compound & space group & case & experimental value & method & remark & result \\
\hline
YRhIrB2 & I-4m2 & - & - & r²SCAN & - & states at the Fermi level per eV per atom of its element (Y 4d) 0.35; states at the Fermi level per eV per atom of its element (Rh 4d) 0.19; states at the Fermi level per eV per atom of its element (Ir 5d) 0.20; states at the Fermi level per eV per atom of its element (B 2p) 0.17 \\
Al6 Co1 & #63 & (001) face, outermost layer Al, subsurface CoAl$_{2}$ & - & r²SCAN & - & work function 4.3 eV \\
Mn4 P2 Sc1 & #136 & - & - & r²SCAN & - & plasma frequency 1.96 eV; rms Fermi velocity 2.02 ×10⁵ m/s; resistivity times mean free path 28.3 ×10⁻¹⁶ Ω m²; lowest plasma frequency 1.70 eV; highest plasma frequency 2.08 eV; resistivity times mean free path along best axis 25.2 ×10⁻¹⁶ Ω m² \\
vysotskite (PdS) & - & - & volume = 17.08 Å³/atom (diffraction) & HSE06 & - & volume 17 Å³/atom \\
ordered Sc$_{0.125}$Ga$_{0.875}$N & #8 & (001) face, outermost layer Ga$_{2}$N$_{2}$, subsurface Ga$_{2}$N$_{2}$ and ScGaN$_{2}$, from the bulk band edges & - & r²SCAN & - & surface electron affinity 3.4 eV \\
Ir1 Ni2 Ti1 & #123 & - & - & r²SCAN + spin-orbit coupling & - & spin magnetisation 0.15 T \\
Cmcm NaAlF4(010) on Pm-3m LaAlO3(110) & - & - & - & r²SCAN+rVV10 with HSE06 band edges & - & valence offset (film less substrate) -3.68 eV; conduction offset (film less substrate) 0.74 eV \\
Rb4SrMn3F12 & Im-3m & - & - & r²SCAN+U & - & electrons per atom (filled shells, Rb 4p) 6.0; band centre from the valence band top (filled shells, Rb 4p) -10.05 eV; electrons per atom (filled shells, Mn 3d) 5.1; band centre from the valence band top (filled shells, Mn 3d) -1.84 eV; electrons per atom (filled shells, F 2p) 5.8; band centre from the valence band top (filled shells, F 2p) -4.11 eV \\
O1 Pb2 Se1 & #11 & (001) face & - & r²SCAN & - & surface ionization energy 5.0 eV \\
Yb3O4Br & Cmcm & - & - & r²SCAN & - & field gradient Vzz (Br) -9.19 ×10²¹ V/m²; field gradient's asymmetry (Br) 0.55; quadrupole coupling size (Br) 68.6 MHz; highest NQR line (Br) 36.0 MHz \\
Co1 N4 Ti6 & #63 & - & - & r²SCAN & - & net magnetic moment 0.0 μB/atom \\
AlH3 & R-3c & - & - & r²SCAN & - & net magnetic moment 0.0 μB/atom \\
O4 Si1 V2 & #62 & - & - & r²SCAN+U & - & elastic constant (C44) 94.6 GPa; elastic constant (C55) 83.0 GPa; elastic constant (C66) 61.9 GPa \\
Fe1 In1 Mn7 Nb3 & #156 & - & - & r²SCAN & - & mean Bader charge (Nb) 0.72 e; mean Bader charge (Mn) -0.21 e; mean Bader charge (Fe) -0.61 e; mean Bader charge (In) -0.12 e \\
Au1 Se2 Y1 & #31 & - & - & r²SCAN+rVV10 & - & rms displacement along one axis at 0 K (Y) 0.046 Å; rms displacement along one axis at 0 K (Au) 0.047 Å; rms displacement along one axis at 0 K (Se) 0.044 Å \\
Co2 Sc1 Ti1 & #123 & - & - & r²SCAN & - & colour CIELAB (L*) 76; colour CIELAB (a*) -1; colour CIELAB (b*) -5; colour CIELAB (C*) 5 \\
Sn5 Te6 & #166 & - & - & Boltzmann equation in the hybrid HSE06+D3 & without scattering by electrons; metallic, and in good metals electrons carry most of the heat; the lattice part leaves out scattering by electrons, so may be too high & electronic thermal conductivity by Wiedemann Franz at 300 K (r2SCAN) 6.70 W/(m K); mean lattice thermal conductivity in HSE06 at 300 K 2.6 W/(m K) \\
B2 Ge1 O6 Pb1 & #148 & - & - & r²SCAN & - & formation energy -2.1 eV/atom \\
Cr1 F6 Pa1 & #139 & - & - & r²SCAN+U & - & sizes of spin moments (with spin-orbit coupling, Cr) 3.13 μB; sizes of spin moments (with spin-orbit coupling, Pa) 0.78 μB; net spin moment (with spin-orbit coupling) 4.94 μB per formula unit \\
Mo2 Si2 Ti1 Zr1 & #31 & - & - & HSE06 & - & volume 16 Å³/atom \\
amorphous zinc tin aluminum oxide (Sn/(Zn+Sn+Al) = 0.32, Al/(Zn+Sn+Al) = 0.07) & - & - & - & r²SCAN+rVV10 & a learned potential made the glass; this method failed its lab check; its conductivities tend to be low & Allen-Feldman thermal conductivity (100 K) 0.454 W/(m K); Allen-Feldman thermal conductivity (150 K) 0.597 W/(m K); Allen-Feldman thermal conductivity (200 K) 0.695 W/(m K); Allen-Feldman thermal conductivity (250 K) 0.762 W/(m K); Allen-Feldman thermal conductivity (400 K) 0.865 W/(m K); Allen-Feldman thermal conductivity (500 K) 0.895 W/(m K) \\
Ag16 As1 B8 In7 S32 & #82 & - & - & HSE06 & - & volume 20 Å³/atom \\
C1 Mo1 N1 Nb1 & #160 & external pressure of 5 GPa & - & HSE06 & - & calculated band gap 0.0 eV \\
stannite Cu2CdGeSe4 & I-42m & N on Se's site, in the growth that favours it most & - & r²SCAN with HSE06 band edges & - & formation energy with Fermi level at valence band top (charge 0) 3.14 eV; formation energy with Fermi level at valence band top (charge -1) 3.19 eV \\
Mg2NiIr3Sn4 & P-4m2 & - & - & r²SCAN & - & plasma frequency 3.57 eV; rms Fermi velocity 4.82 ×10⁵ m/s; resistivity times mean free path 20.5 ×10⁻¹⁶ Ω m²; lowest plasma frequency 3.06 eV; highest plasma frequency 3.80 eV; resistivity times mean free path along best axis 17.6 ×10⁻¹⁶ Ω m² \\
β-W-type Nb$_{3}$In & - & - & - & r²SCAN & - & unscreened plasma energy of free electrons 4.07 eV; lowest plasmon 19.58 eV; plasmonic quality −ε1/ε2 at 633 nm 0.22; sunlight absorbed by an opaque piece 37 %; daylight through a 10 nm film 19 %; mean interband ε2 from 800 to 2500 nm 42 \\
Au1 In1 Pd3 Sr1 & #187 & - & - & r²SCAN & - & permittivity at 633 nm (ε1) -5.2; permittivity at 633 nm (ε2) 16 \\
HfSiO4 & I41/amd & La on Hf's site next to La on Hf's site & - & PBE0 & - & binding energy (positive if they attract) (La_Hf(0) + La_Hf(+1) → La_Hf–La_Hf(+1)) -0.06 eV; binding energy (positive if they attract) (La_Hf(0) + La_Hf(0) → La_Hf–La_Hf(0)) -0.03 eV; binding energy (positive if they attract) (La_Hf(-1) + La_Hf(0) → La_Hf–La_Hf(-1)) 0.00 eV; binding energy (positive if they attract) (La_Hf(-1) + La_Hf(-1) → La_Hf–La_Hf(-2)) -0.27 eV \\
Ga3 La2 Mg6 & #189 & - & - & r²SCAN & - & elastic constant (C11) 77.8 GPa; elastic constant (C12) 36.5 GPa; elastic constant (C13) 28.5 GPa; elastic constant (C33) 92.3 GPa; elastic constant (C44) 25.7 GPa \\
As1 Bi1 O1 Sr4 & #107 & (110) face, outermost layer a half layer of Sr, subsurface Sr$_{2}$BiAsO, from the bulk band edges & - & HSE06 & - & surface ionization energy 2.5 eV \\
La1 Ni2 Ti2 & #139 & - & - & r²SCAN & - & interband ε2 (0.5 eV) 58; interband ε2 (0.75 eV) 49; interband ε2 (1 eV) 35; interband ε2 (1.25 eV) 31; interband ε2 (1.5 eV) 23; interband ε2 (2 eV) 20 \\
Na2TiSb2S6 & C2/m & - & - & r²SCAN & - & band centre from the valence band top (filled shells, S 3p) -3.32 eV \\